Q: What does HSE06 give for Ag₂Ga₂S₃Te [C2, monoclinic] ((001)-plane biaxial strain: +1.5%)?
A: The lowest optical phonon at the zone centre (negative if imaginary) is 36.86 cm⁻¹.

Task: estimate the r²SCAN result for La₁₂Co₅In [Immm, orthorhombic].
Answer: electrons per atom (filled shells, In 5s) 1.2, band centre from the Fermi level (filled shells, In 5s) -5.39 eV, electrons per atom (filled shells, In 5p) 2.2 and band centre from the Fermi level (filled shells, In 5p) -1.26 eV

Q: What does r²SCAN give for PrSi2P6 [Cmc21]?
A: The volume is 20.7 Å³/atom.

Task: estimate the r²SCAN result for Zn3PtSn8 [Pm-3m].
Answer: volume 24.3 Å³/atom

Task: estimate the HSE06 result for Ga on Si's site next to Pt on Si's site in diamond cubic Si [Fd-3m].
Answer: binding energy (positive if they attract) (Fermi level at the valence band's top) 1.15 eV, binding energy (positive if they attract) (Fermi level at mid-gap) 0.57 eV, binding energy (positive if they attract) (Fermi level at the conduction band's bottom) 0.07 eV and binding energy (positive if they attract) (between neutral defects) 1.14 eV

Q: What does r2SCAN + SOC give for NaMg₂VF₈ [Cmmm, orthorhombic]?
A: The orbital moments (spins along c, V) is -0.046 μB and the orbital moments (spins along b, V) is -0.038 μB.

Q: What does r²SCAN give for Li₂RbPSe₂S₂ [Fmm2, orthorhombic]?
A: The density is 3.017 g/cm³, the mean distance to the nearest neighbour is 2.387 Å, the lattice constant a is 9.408 Å, the lattice constant b is 9.743 Å, the lattice constant c is 8.463 Å and the mean distance from S to its nearest neighbour is 2.048 Å.

Task: estimate the r2SCAN+rVV10 result for Ba₇Nb₄MoO₂₀(011̄1) surface [P3m1, trigonal].
Answer: surface energy 0.94 J/m2

Task: estimate the r²SCAN result for Y₂InSi₂ [P4/mbm, tetragonal].
Answer: states at the Fermi level 0.31 per eV per atom

Task: estimate the r²SCAN result for GaSb₃(PO₄)₆ [R3, rhombohedral].
Answer: distance to the next valence band 0.00 eV

Q: What does r2SCAN+rVV10 give for LaSb [P4/mmm, tetragonal]?
A: The wavelength (dip in reflectance) is 510 nm and the reflectance (dip in reflectance) is 47 %.

Task: estimate the r2SCAN+rVV10 result for amorphous Sn₀.₄₆In₀.₂₇Al₀.₁₆Zn₀.₁₁O₁.₆₈ (remark: a learned potential made the glass).
Answer: density 6.18 g/cm³

Q: What does PET-OMat-S (machine-learned potential) give for Ti_V in V₂Ir₉Zn [P4/mmm, tetragonal] (substituted fraction x = 1/8)?
A: The substitution energy is -0.77 eV.

Task: estimate the r2SCAN with HSE06 band edges result for Y_Ca in CaY₂O₄ [Cmcm, orthorhombic] (remark: further charges may be stable).
Answer: transition level above valence band (+1/0) 4.70 eV and transition level below conduction band (+1/0) 0.02 eV

Q: What does r²SCAN give for Sc(AsF₆)F₂ [P2₁2₁2₁, orthorhombic]?
A: The magnetic moment is 0.00 μB/atom.

Task: estimate the rev-vdW-DF2 result for Y₃Zn₂Ga [P4/mmm, tetragonal] (remark: doubtful: it includes the strain energy of another functional's geometry).
Answer: formation energy -0.48 eV/atom

Q: What does r²SCAN give for Ti₂MnNi₂Al₅ [P4/mbm, tetragonal]?
A: The resistivity times mean free path along worst axis is 32.9 ×10⁻¹⁶ Ω m².

Q: What does LAK give for trippkeite CuAs₂O₄?
A: The volume is 15.4 Å³/atom.
As measured, it has a volume of 14.69 Å³/atom (diffraction).

Q: What does HSE06 give for BaAlAs2 [Immm]?
A: The calculated band gap is 0.00 eV.

Task: estimate the r2SCAN with HSE06 band edges result for Fᵢ in AgSO₃F [P2₁, monoclinic] (remark: further charges may be stable).
Answer: transition level above valence band (0/-1) 2.14 eV and transition level below conduction band (0/-1) 2.25 eV

Q: What does HSE06 give for Nᵢ–Sc_Al in AlN?
A: The binding energy (positive if they attract) (Fermi level at the valence band's top) is 0.04 eV, the binding energy (positive if they attract) (Fermi level at mid-gap) is 0.68 eV, the binding energy (positive if they attract) (Fermi level at the conduction band's bottom) is 0.87 eV and the binding energy (positive if they attract) (between neutral defects) is 0.57 eV.

Q: What does r²SCAN give for YSc₂MgCu₄ [R3̄m, rhombohedral]?
A: The field gradient Vzz (Y) is -5.09 ×10²¹ V/m², the field gradient's asymmetry (Y) is 0.00, the field gradient Vzz (Sc) is 2.49 ×10²¹ V/m², the field gradient's asymmetry (Sc) is 0.00, the quadrupole coupling size (Sc) is 13.2 MHz and the highest NQR line (Sc) is 2.83 MHz.

Task: estimate the r2SCAN+U result for BaSrYWO6 [P2].
Answer: electron mass (at 4° from [10−1]) 0.58 m_e and electron mass (at 4° from [101]) 0.59 m_e

Task: estimate the r2SCAN+rVV10 result for CsLaCdBr6 [P-31c].
Answer: field gradient Vzz (Cs) -2.05 ×10²¹ V/m², field gradient's asymmetry (Cs) 0.00, quadrupole coupling size (Cs) 0.170 MHz, highest NQR line (Cs) 0.036 MHz, field gradient Vzz (La) 0.68 ×10²¹ V/m² and field gradient's asymmetry (La) 0.00